DFT results

Calculations on monoclinic SrBi2O4 [#15] with HSE06+D3 yield a theoretical band gap Eg of 3.73 eV.
With SCAN+rVV10, we obtain for tetragonal Cu2ZnTiSe4 [#121] a theoretical band gap Eg of 0.59 eV.
Calculations on monoclinic Y2WMoSi2C [#8] (uniaxial strain ε = -2% along [001]) with SOGGA11 yield a theoretical band gap Eg of 0.00 eV.
As measured, SmTe (Fm-3m) has a band gap of 0.63 eV (cubic, 4f-5d transition). Calculations on rock-salt SmTe [Fm-3m] (4f electrons in the valence, on the r2SCAN+U structure) with LC-ωPBE yield a theoretical band gap Eg of 5.38 eV.
Calculations on tetragonal YTi2Ga4 [#139] with r2SCAN meta-GGA yield a theoretical band gap Eg of 0.00 eV.
Calculations on tetragonal MgGa2PbN4 [#121] with HSE06 hybrid DFT yield a theoretical band gap Eg of 1.59 eV.
With GW (G0W0@HSE06), we obtain for cubic Rb2NaAlCl6 [#225] a theoretical band gap Eg of 7.60 eV.
With GLLB-SC, we obtain for Pb2CdS2Se [Imm2] a theoretical band gap Eg of 1.04 eV.
With DD-r2SCANH, we obtain for cubic Au2S [#224] (uniaxially strained by +1.6% along [111], zero transverse strain) a theoretical band gap Eg of 3.23 eV.
With r2SCAN+U, we obtain for VO(AsO4) [Pnma] a theoretical band gap Eg of 2.34 eV.
Calculations on rhombohedral CaCu4As2 [#166] with HSE06 hybrid DFT yield a theoretical band gap Eg of 0.00 eV.
Experiment gives CdSiO3 (P21/c) a band gap of 5.1 eV (powder, 10 K, synchrotron UV-VUV luminescence excitation edge). With r2SCAN+D4, we obtain for monoclinic CdSiO3 a theoretical band gap Eg of 3.36 eV.
With TASK, we obtain for rhombohedral ordered In0.25Ga0.25Al0.5P [#160] a theoretical band gap Eg of 2.01 eV.
When BaS3 (P-421m) is measured, the band gap is 2.6 eV (film, 295 K, optical transmission). Calculations on BaS3 [P-421m] with HSE06 hybrid DFT yield a theoretical band gap Eg of 2.47 eV.
With r2SCAN meta-GGA, we obtain for orthorhombic MgIn4Bi [#63] a theoretical band gap Eg of 0.00 eV.
Calculations on TlAlO2 [Ima2] (on the lattice of TlGaO2) with r2SCANh yield a theoretical band gap Eg of 3.76 eV.
With HSE06 hybrid DFT, we obtain for orthorhombic Cs2Te3 [#36] a theoretical band gap Eg of 1.16 eV.
Experimentally, ZnSe0.8S0.2 (P63mc) has a band gap of 2.84 eV (nanostructure, UV-vis absorption edge). Calculations on trigonal ordered ZnSe0.8S0.2 [#156] with r2SCAN meta-GGA yield a theoretical band gap Eg of 1.92 eV.
In experiments on ZrSe2 (1T, P-3m1), the band gap is 1.2 eV. With HSE06 hybrid DFT, we obtain for ZrSe2 [P-6m2] a theoretical band gap Eg of 0.59 eV.
Calculations on monoclinic ordered Sr1.5Ca0.5Pt2Ga [#5] with BEEF-vdW yield a theoretical band gap Eg of 0.00 eV.
With HSE06 hybrid DFT, we obtain for Ca3Fe2Re2O12 [P1] a theoretical band gap Eg of 0.96 eV.
Calculations on rhombohedral MgGa4As4Se [#160] (lattice parameters set to MgAl4As4Se values) with GW (G0W0@r2SCAN) yield a theoretical band gap Eg of 1.37 eV.
Calculations on monoclinic Mg2MnIBr5 [#8] (AFM, alternating (010) planes) with HSE06 hybrid DFT yield a theoretical band gap Eg of 4.55 eV.
Calculations on K3In2As3 [Cmce] with r2SCAN+rVV10 yield a theoretical band gap Eg of 1.13 eV.
Calculations on Zr5NiRu4 [P4/mmm] with r2SCAN meta-GGA yield a theoretical band gap Eg of 0.00 eV.
Calculations on tetragonal Ta3In [#123] (+2.4% biaxial strain parallel to (100), zero out-of-plane strain) with HSE06 hybrid DFT yield a theoretical band gap Eg of 0.00 eV.
With HSE06 hybrid DFT, we obtain for rhombohedral Bi6WO12 [#148] a theoretical band gap Eg of 3.42 eV.
Calculations on cubic Lu4Ge3 [#220] (pressure: 1.5 GPa) with AM05 yield a theoretical band gap Eg of 0.00 eV.
Calculations on trigonal HgZn5S5Se [#156] with CAM-B3LYP yield a theoretical band gap Eg of 4.56 eV.
With DFT (PBEsol), we obtain for CaCuTeF [P4/nmm] (-1.5% biaxial strain in the (001) plane) a theoretical band gap Eg of 1.70 eV.
With DD-r2SCANH, we obtain for orthorhombic TeSeO4 [#46] (biaxial ε∥ = -3%, (100) plane) a theoretical band gap Eg of 4.53 eV.
Experiment gives MgSiO3 (enstatite, Pbca) a band gap of 8.8 eV (300 K, normal-incidence specular reflectance). With DD-r2SCANH, we obtain for HP-clinoenstatite MgSiO3 a theoretical band gap Eg of 8.89 eV.